Simulation summary

1. Pb3Mg2Sn3S8 (space group Cm): PET-OMAD-S (machine-learned potential) bulk modulus B 60 GPa
2. Ca3 Co1 O6 Zn1 (space group C2/c, #15): r2SCAN+U bulk modulus B 139 GPa
3. Hf1 N4 Ta1 Y2 (space group P2/m, #10): r2SCAN meta-GGA bulk modulus B 237 GPa
4. Fe1 Hf4 Si1 (space group P4/mcc, #124): GGA-PBEsol bulk modulus B 133 GPa
5. Ti3Ir2Au2 (space group I4/mmm): r2SCAN meta-GGA bulk modulus B 184 GPa
6. Cl5 Cs1 Hg2 (space group P2₁/m, #11): r2SCAN+rVV10 bulk modulus B 18 GPa
7. Fr2AuCl5 (space group P4/mmm): GGA-PBEsol bulk modulus B 12 GPa
8. Cr1 Ir1 Ni2 (space group P4/mmm, #123): r2SCAN meta-GGA bulk modulus B 224 GPa
9. Co1 Dy1 Ge1 (space group Pnma, #62): r2SCAN meta-GGA bulk modulus B 95 GPa
10. Al1 Ba2 Pt1 Zn6 (space group R3̄m, #166): r2SCAN meta-GGA bulk modulus B 59 GPa
11. Sr3GeS4 (space group Pmm2): r2SCAN+rVV10 bulk modulus B 51 GPa
12. magnesium aluminate (space group I4̄2d, #122): r2SCAN meta-GGA bulk modulus B 143 GPa; vs measured: MgAl2O4 (spinel, Fd-3m): bulk modulus 192 GPa (single crystal, 300 K, high-pressure single-crystal X-ray diffraction)
13. As1 Ba1 Hg1 K1 (space group F4̄3m, #216): PET-OMAD-S (machine-learned potential) bulk modulus B 28 GPa
14. Ir5 W1 (space group Cmmm, #65): r2SCAN meta-GGA bulk modulus B 368 GPa
15. Co8 Nb1 Ta2 W1 (space group P4̄m2, #115): SevenNet-0 (machine-learned potential) bulk modulus B 221 GPa
16. Ge4 Ir3 Pd1 Sr2 (space group P4̄m2, #115): r2SCAN meta-GGA bulk modulus B 126 GPa
17. Hf3CAs (space group Cmcm): r2SCAN meta-GGA bulk modulus B 171 GPa
18. skutterudite LaRu₄Sb₁₂: optB88-vdW bulk modulus B 93 GPa; vs measured: bulk modulus 98 GPa
19. Y4HfAs5 (space group I4/m): r2SCAN meta-GGA bulk modulus B 91 GPa
20. ordered CaSe₀.₅Te₀.₅ (space group P6̄m2, #187): GGA-PBEsol bulk modulus B 35 GPa
21. cubic yttrium oxide: B3LYP bulk modulus B 143 GPa; vs measured: bulk modulus 143 GPa
22. gallium vanadate (space group P1̄, #2): r2SCAN meta-GGA bulk modulus B 166 GPa
23. Cd2 Mg1 Se1 Te2 (space group Cm, #8): PET-MAD-S 1.6 (machine-learned potential) bulk modulus B 40 GPa
24. C₃H₆N₈Na₂O₄ (space group P1̄, #2): r2SCAN+rVV10 bulk modulus B 27 GPa
25. Co3 Ni13 (space group Amm2, #38): r2SCAN meta-GGA bulk modulus B 220 GPa
26. Ag1 Cu3 Ti4 Zr4 (space group Cm, #8): PET-OMat-S (machine-learned potential) bulk modulus B 107 GPa
27. TiTe (space group I41md): r2SCAN meta-GGA bulk modulus B 96 GPa
28. orthorhombic potassium thiocyanate: r2SCAN meta-GGA bulk modulus B 19 GPa
29. O6 Sr2 W1 Y1 (space group P2₁/c, #14): r2SCAN+U bulk modulus B 144 GPa
30. 1T-HfS2 (space group P-3m1): r2SCAN+rVV10 bulk modulus B 39 GPa; vs measured: bulk modulus 31.9 GPa
31. Re7 V1 (space group P4/mmm, #123): PET-OMat-S (machine-learned potential) bulk modulus B 322 GPa
32. Mg1 Ni2 O3 (space group P3̄m1, #164): r2SCAN+U bulk modulus B 197 GPa